DFT results

Q: What does SevenNet-l3i5+D3(BJ) (machine-learned potential) give for Al₄TeSe₂S (P3m1)?
A: The cell volume per atom is 26.0 Å³ per atom.

Q: What does PBEsol give for Zr₃Ga₃C₅ (P6₃/mmc)?
A: The cell volume per atom is 12.3 Å³ per atom.

Q: What does r²SCAN+rVV10 give for TlAgPuBr₆ (P3̄1c)?
A: The cell volume per atom is 34.7 Å³ per atom.

Task: estimate the r²SCAN+U result for Sr₂FePtO₆ (C2/m).
Answer: cell volume per atom 12.2 Å³ per atom

Task: estimate the r2SCAN result for La₂RhPd₃Ga₄ (P4̄m2).
Answer: cell volume per atom 19.3 Å³ per atom

Q: What does HISS give for Sc₂Te (I4/mmm) (+3% biaxial strain in the (001) plane)?
A: The cell volume per atom is 23.3 Å³ per atom.

Task: estimate the r²SCAN+U result for HgIn₂NpI₆ (R3).
Answer: cell volume per atom 48.9 Å³ per atom

Task: estimate the r2SCAN result for Au₂PdAl (P4/mmm).
Answer: cell volume per atom 15.9 Å³ per atom

Q: What does r2SCAN give for Mg₂Pd₃Pt₄ (C2/m)?
A: The cell volume per atom is 15.2 Å³ per atom.

Q: What does r²SCAN+U give for spinel manganous ferrite (Fd3̄m)?
A: The cell volume per atom is 11.1 Å³ per atom.
Measurements on it find a volume of 10.96 Å³/atom (diffraction).

Q: What does PBEsol give for Ti₄Mn₆GeSi (P3̄m1)?
A: The cell volume per atom is 12.5 Å³ per atom.

Task: estimate the r2SCAN result for Li2MgFe2Ti5N10 (Cm).
Answer: cell volume per atom 9.4 Å³ per atom